Computed values

With r2SCAN+rVV10 with HSE06 band edges, we obtain for NaRhO2(0001)/InPS4(100) a valence offset (film less substrate) of 1.19 eV and a conduction offset (film less substrate) of 0.97 eV.

Calculations on Rb2NaInH6 in Fm-3m with DFT-r2SCAN yield an energy above hull of 4 meV/atom, a cohesive energy of 2.10 eV/atom and a density of 3.31 g/cm³.

With DFT-r2SCAN, we obtain for BaRu3Sn6 in Cmcm a theoretical band gap of 0.00 eV.

With DFT (LDA), we obtain for rhombohedral As2Te3 (under uniaxial strain of -4.5% in the [0001] direction) an energy relative to the unstrained cell of 8.859 meV/atom and a uniaxial stress, positive in tension of -2.376 GPa.

With r2SCAN+rVV10, we obtain for Ba2La4FeCo in R3m (1/1 SL) a volume of 35.5 Å³ per atom.

With DFT-r2SCAN, we obtain for Sr2SnAs2 in Immm a density of states within about 0.2 eV of the Fermi level of 0.323 states/eV per atom.

With r2SCAN+rVV10, we obtain for NaGaHfBr6 in P-31c an energy above hull of 46 meV/atom, a cohesive energy of 3.57 eV/atom, a density of 4.43 g/cm³ and a formation energy with spin-orbit coupling of -1.376 eV/atom.

Calculations on MAX-phase Zr2InN with PET-OMat-S (machine-learned potential) yield a volume of 17.7 Å³ per atom.

With DFT-r2SCAN, we obtain for Cu2ZnSiSe3Te in Cm a volume of 22.4 Å³ per atom.

With DFT-HSE06, we obtain for Cs2SnI2Br4 in I4/mmm a theoretical band gap of 1.55 eV. Experiment gives Cs2SnI2Br4 (alloy, Fm-3m) an optical gap of 1.63 eV (film, UV-vis-NIR absorption edge).

With r2SCANh, we obtain for melilite-type Er2Be2SiO7 (remark: 4f levels left out) a theoretical least direct gap of 6.75 eV and a theoretical band gap with spin-orbit coupling of 6.72 eV.

Calculations on Ta8Mo in I4/mmm with DFT-PBEsol (remark: without LO-TO splitting) yield a highest zone-center phonon of 185 cm⁻¹.

Calculations on CsVSe3 in C2221 with r2SCAN+rVV10 yield a mean Bader charge (Cs) of 0.80 e, a mean Bader charge (V) of 1.43 e and a mean Bader charge (Se) of -0.74 e.

Calculations on WNi4P16 in C2/c with DFT-r2SCAN yield a states at the Fermi level of 0.39 per eV per atom.

With DFT-HSE06, we obtain for MgCdZn2O4 in Pmn21 a theoretical least direct gap of 2.64 eV and a theoretical band gap with spin-orbit coupling of 2.64 eV.

With DFT-r2SCAN, we obtain for gallium dissolved at low concentration in L12 Ni3Ge (remark: it replaces Ge) a heat of solution at saturation of -0.01 eV and a change of volume of 0.2 Å³ per solute atom.

Calculations on LiCuBe6Al in P3m1 with phonons alone in r2SCAN, at 300 K yield a mean free path of electrons at 300 K in r2SCAN, with any correction for spin-orbit coupling of 12.7 nm and a phonon-limited resistivity at 300 K of 15.14 μΩ cm.

Calculations on p-type conduction in Ca3Ga2P4 in C2/c with r2SCAN + spin-orbit coupling yield a Seebeck coefficient at 300 K (doping 1e+18 per cm³) of 372 μV/K, a Seebeck coefficient at 300 K (doping 1e+19 per cm³) of 186 μV/K and a Seebeck coefficient at 300 K (doping 1e+20 per cm³) of 61 μV/K.

With r2SCAN+rVV10, we obtain for C12H12N4 in P21/c an energy above hull of 230 meV/atom, a cohesive energy of 4.97 eV/atom and a density of 1.48 g/cm³.

Calculations on Sr(OH)2 in Pnma with GW (G₀W₀@r2SCAN) yield a theoretical band gap of 7.33 eV.

With DFT-r2SCAN, we obtain for RuNbO4 in C2/m a shear modulus of 78 GPa and a Young's modulus of 210 GPa.

Calculations on Sc2Pt4GaSi3 in P-4m2 with DFT-r2SCAN yield a field gradient Vzz (Sc) of 2.77 ×10²¹ V/m², a field gradient's asymmetry (Sc) of 0.14, a quadrupole coupling size (Sc) of 14.7 MHz, a highest NQR line (Sc) of 3.15 MHz, a field gradient Vzz (Ga) of -3.29 ×10²¹ V/m² and a field gradient's asymmetry (Ga) of 0.00.

With DFT-r2SCAN, we obtain for Rh2SnP in P21/c a sunlight absorbed by an opaque piece of 48 %, a daylight through a 10 nm film of 20 %, a width of hyperbolic range of 0.00 eV and a mean interband ε2 from 800 to 2500 nm of 25.

With r2SCAN+rVV10, we obtain for CuMnAs(100) on top of InNbO4(11-1) (remark: this method failed a lab check: work of separation) a work of separation of 1.69 J/m².

With MACE-MPA-0 (machine-learned potential), we obtain for KLaSiSe2S2 in P21 a volume of 28.9 Å³ per atom.

With DFT-r2SCAN, we obtain for Sn3SbO8 in Immm a formation energy of -1.70 eV per atom.

Calculations on Gd2W3O12 in C2/c (temperature: 300) with DFT-r2SCAN (remark: without scattering by spins) yield a lattice thermal conductivity in its best direction at 300 K by the Boltzmann equation in r2SCAN of 2.06 W/(m K), a mean lattice thermal conductivity with one isotope of each element at 300 K by the Boltzmann equation in r2SCAN of 1.92 W/(m K), a lattice thermal conductivity along a at 300 K by the Boltzmann equation in r2SCAN of 2.01 W/(m K), a lattice thermal conductivity along b at 300 K by the Boltzmann equation in r2SCAN of 1.91 W/(m K) and a lattice thermal conductivity along c at 300 K by the Boltzmann equation in r2SCAN of 1.79 W/(m K).

With DFT-r2SCAN, we obtain for Na3LiZnTeO6 in C2 (300 K) a median free path (heat carriers) of 25 nm, a median speed (heat carriers) of 3.5 km/s and a median lifetime (heat carriers) of 6.1 ps.

Calculations on Hf4Zn2In5 in P2/m with DFT-r2SCAN yield an interband ε2 (3 eV) of 18 and an interband ε2 (5 eV) of 10.

Calculations on LiCu(SO4)F in C2/c with DFT-r2SCAN yield a volume of 10.9 Å³ per atom.

Calculations on CrNi5Sb in P4/mmm with DFT-r2SCAN yield a theoretical band gap of 0.00 eV.

With r2SCAN+rVV10, we obtain for the Rh(111)/TaN-terminated Ta2N(10−11) (ε-Fe2N type) interface a spacing of 1.96 Å.